Os₂ZrAl (Fm3̄m); r2SCAN; density 13.28 g/cm³; cohesive energy 6.87 eV/atom; states at Fermi level 0.804 per eV per atom
ZrTiN (Pmn2₁); BLYP; energy of formation -1.33 eV per atom
HfTiSi2 (Amm2); LDA; calculated band gap 0.00 eV
CaNi₂Si₂(100) (I4/mmm), 4.0 Å thick; PET-OMat-S (machine-learned potential); surface energy 1.28 J/m²
RbAuH₂ (I4/mcm); r2SCAN+rVV10; calculated band gap 1.61 eV
HfZr₂N₃(101̄0) (P3̄m1), 8.4 Å thick; PBE; surface energy 2.44 J/m²
K2NiF4-type dibarium stannate, pressure: 3 GPa; PBEsol; lowest optical phonon at the zone centre (negative if imaginary) 92.57 cm⁻¹; mean lattice thermal conductivity at 300 K 5.459 W/(m K); lattice thermal conductivity across the c axis at 300 K 5.771 W/(m K); lattice thermal conductivity along the c axis at 300 K 4.835 W/(m K); mean lattice thermal conductivity at 300 K with a single isotope of each element 5.486 W/(m K)
Ba3Ti2O7 (Fmm2); HSE06; calculated band gap 3.88 eV
SnSi₅Ge₆ (Cm), under uniaxial strain of +1% in the [010] direction, other dimensions fixed; rev-vdW-DF2; hole mass (harmonic mean over directions) 0.120 m_e
Cu₂ZrS₃ (Pmma); r2SCAN; mean electron mass 0.51 electron masses
CuAg5Al2 (P4/mmm); r2SCAN+rVV10; volume 15.7 Å³ per atom
Nb2Re (I4/mmm); r2SCAN; density 12.25 g/cm³; cohesive energy 7.09 eV/atom; states at Fermi level 0.39 per eV per atom
LaAuSn(101̄2) (P6₃mc); r2SCAN+rVV10; surface energy 1.09 J/m²
LiPbF3 (R-3); rev-vdW-DF2; density 6.46 g/cm³
B1 caesium bromide; PBE; Poisson's ratio (Hill average) 0.287; longitudinal speed of sound in a polycrystal 2.213 km/s; transverse speed of sound in a polycrystal 1.210 km/s; elastic Debye temperature 108.7 K [measured: CsBr (CsCl structure, Pm-3m): transverse speed of sound 1.393 km/s (polycrystal, derived from elastic constants and density, VRH average); CsBr (CsCl type, Pm-3m): longitudinal speed of sound 2.478 km/s (single crystal, 298 K, Hill average of single-crystal constants, ultrasonic pulse); CsBr (Pm-3m): Debye temperature 136 K (from elastic constants); CsBr (cubic, Pm-3m): Poisson's ratio 0.26 (polycrystal, 293 K)]
dimagnesium silicide (Mg₂Si) (Fm3̄m), (001) in-plane biaxial strain of -2.25%; SevenNet-l3i5 (machine-learned potential); lowest optical phonon at the zone centre (negative if imaginary) 193.2 cm⁻¹
MgPdTe (F4̄3m); r2SCAN+rVV10; net moment 0.00 μB per atom
ZrV (Pm-3m); LDA; density of states within about 0.4 eV of the Fermi level 2.015 states/eV per atom; spin polarisation near the Fermi level -2.07 %; largest spin moment on one atom 0.623 μB
Sr₂Ca₆P (Fm3̄m); r2SCAN; energy of formation -0.31 eV per atom
ReOsAl2 (P4/nmm); r2SCAN; density 12.85 g/cm³; energy above competing phases 27 meV/atom; cohesive energy 6.17 eV/atom; states at Fermi level 0.31 per eV per atom
IrO2 (P42/mnm); PBEsol; energy of formation -0.88 eV per atom [measured: formation enthalpy -240.16 kJ/mol, or -0.8297 eV/atom (298 K)]
Sn₅C₃Ge₂ (R3m); PBEsol; density 6.383 g/cm³; mean distance to the nearest neighbour 2.358 Å; lattice constant a 3.541 Å; lattice constant c 55.69 Å; mean distance from the Sn site to its first shell of neighbours 2.691 Å
CeCoSi₂ (Cmcm); PBEsol, quasi-harmonic to first order; mean linear thermal expansion from 300 to 1000 K by PBEsol 10.5 10⁻⁶/K; mean linear thermal expansion at 300 K by PBEsol 9.3 10⁻⁶/K; mean Grüneisen parameter at 300 K by PBEsol 1.57; thermal pressure coefficient at 300 K by PBEsol 3.67 MPa/K
ScTiN₂ (P4/mmm), 1/1 SL; r2SCAN; volume 10.3 Å³ per atom
O₂H₅I (Cm); r2SCAN+rVV10; calculated least direct gap 3.70 eV
rock-salt MgSe (Fm-3m); GW (G0W0 from PBE); calculated band gap 2.90 eV [measured: MgSe (zincblende, F-43m): band gap 4.0 eV]
calcite CaCO3 (R-3c); PBE; mean electron mass 1.97 electron masses
CrB-type zirconium monosilicide; PBE; volume 17.7 Å³ per atom [measured: volume 17.49 Å³/atom (diffraction)]
zirconium monotelluride (ZrTe) (P6̄m2); PET-OMAD, Reuss's bound at 300 K (on a structure that the potential relaxed and DFT didn't); Reuss bulk modulus at 300 K by a learned potential 93 GPa
BaGa₂H₂ (P3̄m1), C_H defect, 1 of 12 replaced; LDA (remark: doubtful: it includes the strain energy of another functional's geometry); substitution energy 5.38 eV
Co₂Be₃ (R3̄m); r2SCAN (remark: the magnetic order is undecided); net moment 0.39 μB per atom
silicon(IV) oxide (SiO₂) (I4̄); r2SCAN; volume 22.3 Å³ per atom [measured: SiO2 (P3221): volume 12.57 Å³/atom (diffraction)]